Calculated properties

At the r²SCAN+U shifted to the HSE06 gap level, CrO(PO4) [Cc] shows a refractive index for 589 nm light polarised at an angle of 24° to the a-axis of 1.89, a principal refractive index at 589 nm (axis inclined 35° to c) of 1.95 and a refractive index at 589 nm for light polarized along b of 1.97.
According to optB88-vdW, Hf3Zr3Ru4Ir2 [P4/mmm] (superlattice period 1 + 1) (remark: doubtful: it includes the strain energy of another functional's geometry) has a formation energy per atom of -0.81 eV atom⁻¹.
At the HSE06 level, GdGaAl22Ge6O48 [P1] shows a computed band gap of 5.42 eV.
At the r2SCAN level, Y3Rh5Ga2 [P4/mbm] shows an electronic DOS at the Fermi energy of 0.46 per eV per atom.
At the r2SCAN level, Ca2PtSn3 [Cm] shows a volume of 25.2 Å³ per atom.
At the r2SCAN level, Ca3PaPu2N6 [C2/m] shows a magnetization of 0.57 T and a spin polarisation at the Fermi level of 100 %.
At the r²SCAN+rVV10 shifted to the HSE06 gap level, AgRuH2Cl8 [P-1] shows a static refractive index n(0) of 2.67, an electronic part of the relative permittivity (ε_el) of 7.16, an index of refraction n for 589 nm light of 2.33, a zero-frequency electronic birefringence Δn(0) of 0.939, a refractive-index anisotropy at 589 nm of 0.743 and a direct-transition absorption onset at α = 1 × 10⁴ cm⁻¹ of 1.03 eV.
At the r2SCAN level, LaPdSn3 [Cmmm] shows a La 5d projected DOS at the Fermi level (states/eV per La atom) of 0.52, a La 4f projected DOS at the Fermi level (states/eV per La atom) of 0.071, a Pd 4d projected DOS at the Fermi level (states/eV per Pd atom) of 0.13, a Sn 5s projected DOS at the Fermi level (states/eV per Sn atom) of 0.027 and a Sn 5p projected DOS at the Fermi level (states/eV per Sn atom) of 0.18.
According to r²SCAN, at 300 K with vibrations, NaGe3P3 [Pmc2_1] has a phonon-corrected volume V at 300 K from the r2SCAN meta-GGA of 23.12 Å³ per atom. Experimentally, NaGe3P3 (Pmc21) has a volume of 22.51 Å³/atom (93 K, diffraction).
At the r²SCAN+rVV10 with HSE06 band edges level, As(i) in monoclinic arsenic tritelluride (in the growth limit that most favours this defect) (remark: further charges may be stable; From another starting structure this defect rearranged the whole cell, so a lower form exists, its energies are upper limits, and its levels may be wrong) shows a ΔH_f (E_F = E_VBM + E_g/2) of 1.65 eV.
At the r2SCAN level, ScMg5Rh6 [Cmmm] shows a shortest Mg–Rh distance of 2.67 Å and a shortest Sc–Rh distance of 2.69 Å.
According to r²SCAN+rVV10, AgHgI2 [P-1] has an energy above the convex hull of 6 meV/atom, an atomisation energy per atom of 1.98 eV atom⁻¹, a mass per unit volume of 6.91 g/cc and a formation energy per atom including spin-orbit coupling of -0.267 eV atom⁻¹.